compound, space group, case, experimental value, functional, remark, result
La-Pt-Sn compound LaPt5Sn, No. 166, -, -, r2SCAN, -, density 15.57 g/cm³; energy above competing phases 44 meV/atom; cohesive energy 5.86 eV/atom; states at Fermi level 0.70 per eV per atom
rubidium molybdenum nitride RbMoN2, No. 166, -, -, PBE, -, bulk modulus 120 GPa
CoZnAl, Fdd2, -, -, r2SCAN, -, largest atomic moment 0.86 μB; magnetisation 0.00 T; size of the spin polarisation at Fermi level 0.0 %; lead of parallel spins over the best other order -26.7 meV per magnetic atom
rubidium manganese palladium chloride Rb2MnPdCl6, No. 123, transition: Néel, -, PBE force theorem, -, Curie-Weiss temperature by the force theorem -120 K; magnon bandwidth by the force theorem 419 meV; magnon speed by the force theorem 32.1 km/s
tantalum dioxyfluoride, No. 14, -, -, r2SCAN+rVV10, -, density 7.86 g/cm³; energy above competing phases 37 meV/atom; cohesive energy 6.97 eV/atom
"InAs–GaAs alloy (47% GaAs) doped with Zn to 10^16.1 cm⁻³, grown at 900 °C, anion share 0.2 and a hydrogen partial pressure of 10^−1 bar, with a post-growth anneal at 400 °C", -, -, -, VASP (PBEsol), "in holes, at the solubility limit", log10 of the doping limit per cm³ 20.51
barium osmium nitride BaOsN2, No. 123, -, -, r2SCAN, -, density 9.00 g/cm³; cohesive energy 5.42 eV/atom; states at Fermi level 0.361 per eV per atom
rock-salt CsF, Fm-3m, "-3% biaxial strain in the (001) plane, other dimensions held", unstrained CsF (Fm-3m): band gap = 9.9 eV, HSE06@PBE, -, calculated band gap 7.6 eV
B2Li2O5Zn, No. 1, -, -, HSE06, -, calculated band gap 5.5 eV
potassium barium bismuth antimonide K3Ba3Bi2Sb, No. 44, -, -, r2SCAN, -, density 4.09 g/cm³; cohesive energy 2.67 eV/atom
ordered Hf0.25Zr0.75Se2, No. 115, -, -, r2SCAN+rVV10, -, volume 24 Å³/atom
Pt-Au-In compound PtAu7In2, No. 38, -, -, r2SCAN, -, volume 18 Å³/atom
Cd2STe2Zn, No. 8, "(010) surface, slab thickness = 6.6 Å", -, PBE0@PBE, -, calculated band gap 3.1 eV
calcium silver mercury chloride CaAg2HgCl6, No. 148, -, -, HSE06, -, calculated least direct gap 3.12 eV
cubic Laves phase Ni2Np, -, -, -, r2SCAN, -, calculated band gap 0.0 eV
AgMn2FeSe4, P-42m, -, -, r2SCAN, -, density 4.95 g/cm³; cohesive energy 3.63 eV/atom
Zr-Sn compound Zr3Sn, No. 194, -, -, r2SCAN, -, net magnetic moment 0.0 μB/atom
Hg4CdS5, C2, -, -, r2SCAN, -, density 6.74 g/cm³; cohesive energy 2.08 eV/atom
BiCdIO2, No. 99, -, -, r2SCAN+rVV10, -, formation energy -1.2 eV/atom
ordered CdTe0.75Se0.25, No. 215, "neutral Cd self-interstitial (Cd_i), supercell size: 32 atoms, reference: pure elements", -, SevenNet-0 (machine-learned potential), -, formation energy 0.8 eV
RbNa3GeO3, P21, -, -, r2SCAN, -, calculated band gap 2.0 eV
AsFe2GeTi2, No. 26, transition: Néel, -, PBE force theorem, -, Curie-Weiss temperature by the force theorem 536 K; magnon bandwidth by the force theorem 300 meV; magnon speed by the force theorem 22.7 km/s
O8Si2TaY, No. 119, -, -, mBJ, -, hole mass (harmonic mean over directions) 3.193 m_e
F2La2S3Sr, No. 129, -, -, r2SCAN, -, density 4.90 g/cm³; energy above competing phases 47 meV/atom; cohesive energy 5.70 eV/atom
C15 TaV2, No. 227, -, -, PBEsol, -, phonon-limited resistivity at 300 K 87 μΩ cm
Ge4SSe3, Cm, -, -, PBE, -, mean electron effective mass 0.24 m_e
rocksalt thallium(I) chloride, No. 225, -, "TlCl (CsCl type, Pm-3m): shear modulus = 9.24 GPa (300 K, Hill average from single-crystal constants, ultrasonic pulse); TlCl (Pm-3m): Young's modulus = 25 GPa, Poisson's ratio = 0.33", PET-OMAD-S (machine-learned potential), -, shear modulus (Hill average) 6.09 GPa; Young's modulus (Hill average) 16.78 GPa; elastic constant C11 49.88 GPa; elastic constant C12 9.03 GPa; elastic constant C44 1.85 GPa; Poisson's ratio (Hill average) 0.377
ORaSZn, No. 63, -, -, r2SCAN, -, volume 21 Å³/atom
Ge2HfN4, No. 160, -, -, PET-OMat-S (machine-learned potential), -, formation energy -0.4 eV/atom
TiSnS4, I-4, -, -, PBEsol, -, bulk modulus 15 GPa
Sc3HfC2, R-3m, -, -, r2SCAN, -, volume 17 Å³/atom
W2Co5Al3, R-3m, -, -, r2SCAN, -, density 9.95 g/cm³; energy above competing phases 44 meV/atom; cohesive energy 5.31 eV/atom; states at Fermi level 0.34 per eV per atom